{"compound": "orthorhombic cobalt monoboride (CoB)", "space_group": "Pnma", "method": "r2SCAN meta-GGA", "formation energy from the elements [eV per atom]": -0.29}
{"compound": "monoclinic selenium oxydibromide (SeOBr₂)", "space_group": "C2/c", "method": "r2SCAN+D4", "magnetization M [μB per atom]": 0.00}
{"compound": "trigonal CdS₂TeZn₂", "space_group": "P3m1", "method": "Stillinger-Weber (force field)", "bulk modulus K [GPa]": 83}
{"compound": "orthorhombic Ba₂Bi₂O₅", "space_group": "Pbam", "method": "HSE06 hybrid DFT", "calculated E_gap [eV]": 1.60}
{"compound": "RbRuO4", "space_group": "Pnma", "method": "r2SCAN meta-GGA", "remark": "the magnetic order is undecided", "maximum atomic magnetic moment μ_max [μ_B]": 0.37, "saturation magnetization [T]": 0.00, "energy by which FM order is favored over the best competing order [meV per magnetic atom]": -1}
{"compound": "tetragonal lanthanum oxide bromide (LaOBr)", "space_group": "P4/nmm", "method": "HSE06 hybrid DFT", "calculated direct band gap [eV]": 5.29, "measured": "optical gap = 5.35 eV (powder, diffuse reflectance edge)"}
{"compound": "hexagonal KNbS₂", "space_group": "P6₃/mmc", "method": "G₀W₀@r2SCAN, before the exciton", "calculated G0W0 band gap without excitonic effects [eV]": 1.36}
{"compound": "monoclinic CaIrO₄", "space_group": "P2/c", "method": "r2SCAN meta-GGA", "magnetization M [μB per atom]": 0.00}
{"compound": "trigonal O₃P₂S₂", "space_group": "P321", "method": "r2SCAN+rVV10", "calculated E_gap [eV]": 4.52}
{"compound": "Th2FeNiI", "space_group": "P-6m2", "method": "r2SCAN meta-GGA", "remark": "the magnetic order is undecided", "magnetization M [μB per atom]": 0.34}
{"compound": "tetragonal GeSbTi", "space_group": "P4/nmm", "method": "GGA-PBEsol", "electrical resistivity at 300 K [uOhm cm]": 21.4}
{"compound": "tetragonal MgP₂Ru₂", "space_group": "I4/mmm", "method": "r2SCAN meta-GGA", "E_hull (compound itself excluded from the hull) [meV per atom]": -54, "DOS at E_F [per eV per atom]": 0.38}
{"compound": "monoclinic FeGe₂Te₃", "space_group": "Cm", "method": "r2SCAN meta-GGA", "magnetization M [μB per atom]": 0.00}
{"compound": "tetragonal DyOS₂Sc", "space_group": "P4/nmm", "system": "temperature: 300", "method": "Boltzmann equation in PET-OMat, on a structure that the potential relaxed and DFT didn't", "wave-like tunneling fraction of κ_L at 300 K from the Boltzmann transport equation with a machine learning potential [%]": 3, "four-phonon scattering fraction for heat-carrying phonons at 300 K (BTE, MLIP) [%]": 13, "phonon MFP at 50% of cumulative κ_L at 300 K from the Boltzmann transport equation with an MLIP [nm]": 11.5}
{"compound": "tetragonal AgF₃Mn", "space_group": "I4/mcm", "method": "r2SCAN+U", "calculated density [g/cm³]": 5.43}
{"compound": "CsAgF6", "space_group": "R-3m", "method": "r2SCAN+rVV10", "calculated direct band gap [eV]": 2.18}
{"compound": "triclinic P₂S₄Se₂Sn", "space_group": "P1", "system": "gap: HSE06, wavelength: 589, thickness: 500", "method": "r2SCAN with independent particles and HSE06's gap, where absorption reaches 1 per μm", "remark": "by direct transitions alone, 0.30 eV above the indirect gap", "E(α = 1 μm⁻¹) [eV]": 1.90}
{"compound": "tetragonal caesium tin bromide", "method": "r2SCAN+rVV10", "calculated density [g/cm³]": 4.29, "E_hull (compound itself excluded from the hull) [meV per atom]": 1, "cohesive energy [eV per atom]": 3.09}
{"compound": "rhombohedral CaCs₂O₆Se₂", "space_group": "R3̄m", "method": "r2SCAN+rVV10", "formation energy from the elements [eV per atom]": -1.87}
{"compound": "B1 caesium hydride", "method": "GGA-PBE", "average volume per atom [Å³/atom]": 33.2, "measured": "volume = 32.40 Å³/atom (diffraction)"}
{"compound": "monoclinic Br₂CaINa", "space_group": "C2/m", "method": "r2SCAN meta-GGA", "ε_elec from r2SCAN": 2.97}
{"compound": "ZrTc2Sn", "space_group": "Fm-3m", "method": "r2SCAN meta-GGA", "calculated density [g/cm³]": 9.74, "E_hull (compound itself excluded from the hull) [meV per atom]": 98, "cohesive energy [eV per atom]": 5.59, "DOS at E_F [per eV per atom]": 0.68}
{"compound": "orthorhombic HKMnO", "space_group": "Cmce", "method": "r2SCAN+rVV10", "calculated density [g/cm³]": 2.98, "E_hull (compound itself excluded from the hull) [meV per atom]": -12, "cohesive energy [eV per atom]": 3.53}
{"compound": "rock-salt scandium(III) nitride", "method": "GGA-PBEsol", "average linear CTE at 300 K from full quasi-harmonic PBEsol calculations [10⁻⁶/K]": 8.4, "PBEsol percentage of the other modes' thermal expansion cancelled at 300 K by phonons that stiffen on expansion [%]": 0.0, "measured": "linear thermal expansion coefficient = 8.4 10⁻⁶/K (face-centred cubic, 293 to 1343 K)"}